Y2Pt (Pnma); DFT (r2SCAN); net magnetization 0.00 μB/atom
vacancy-ordered double perovskite cesium hexachlorotitanate, -0.8% biaxial strain in the (001) plane; DFT (PBEsol) (remark: without LO-TO splitting); ω_max(Γ) 327 1/cm
TaRh2Ir (P4/mmm); DFT (r2SCAN); volume 14.6 Å^3/atom
PbSn3O8 (Cmmm), (010) surface plane, 10.4 Å film; PBEsol0; calculated Eg^dir 1.922 eV
Na2CoIrS4 (P-3m1); r²SCAN+rVV10; net magnetization 0.00 μB/atom
BaGe2S5 (Cm); r²SCAN+rVV10; calculated density 3.80 g/cc; energy relative to competing phases 27 meV atom⁻¹; E_coh per atom 4.19 eV atom⁻¹; vs measured: BaGe2S5 (cubic, Fd-3m): density = 3.55 g/cm³ (calculated from X-ray cell)
LiTaSiO5 (Cc); DFT (r2SCAN); calculated density 5.13 g/cc; energy relative to competing phases 11 meV atom⁻¹; E_coh per atom 6.53 eV atom⁻¹
rhombohedral aluminum carbide, at 8 GPa; DFT-LDA; volume 10.6 Å^3/atom; vs measured: Al4C3 (R-3m) at ambient pressure: volume = 11.42 Å³/atom (diffraction)
Cr3B4 (Immm), no spin; DFT (r2SCAN); calculated density 6.02 g/cc; E_coh per atom 5.39 eV atom⁻¹; Fermi-level density of states 0.58 per eV per atom; vs measured: Cr3B4 (Immm): density = 5.76 g/cm³ (theoretical density)
W2Mo (P-3m1); PET-MAD-S 1.6 (machine-learned potential); volume 15.9 Å^3/atom
BaZnAl3 (I4mm); linear response in r²SCAN; e-ph coupling parameter λ from the r²SCAN meta-GGA 0.40
LiIn3P2S2 (P-4m2), start: r²SCAN; G0W0 from r²SCAN; smallest direct energy gap from single-shot GW with r²SCAN orbitals and eigenvalues 2.10 eV; lowest direct bandgap relative to the fundamental bandgap (one-shot GW from r2SCAN) 0.00 eV
Ca3BN3 (P4/mmm), -3.6% biaxial strain in the (001) plane; DFT (PBEsol); lowest zone-center optical phonon frequency (negative if imaginary) 103.2 1/cm
C (carbon) (Fd-3m), +1.6% uniaxial strain along [001]; PET-OMAD-S (machine-learned potential); lowest zone-center optical phonon frequency (negative if imaginary) 1258 1/cm; direction-averaged lattice contribution to the thermal conductivity at 300 K 1926 W/(m·K); lattice thermal conductivity perpendicular to the c axis at 300 K 1905 W/(m·K); c-axis κ_lat at 300 K 1968 W/(m·K); κl,avg (300 K, no isotope scattering) 2594 W/(m·K); vs measured: unstrained C (diamond, Fd-3m): thermal conductivity = 2000 W/(m K) (293 K), thermal conductivity = 2000 W/(m K) (type I)
Sn3O4 (P21/c); r²SCAN with independent particles and HSE06's gap, at 589 nm; Δn at 589 nm (for hν < direct Eg) 0.133; refractive index n at 589 nm (below the direct band gap) 2.42
Cr2Ta4O13 (C2/m); DFT (PBE); calculated density 5.85 g/cc; energy relative to competing phases 89 meV atom⁻¹; E_coh per atom 6.81 eV atom⁻¹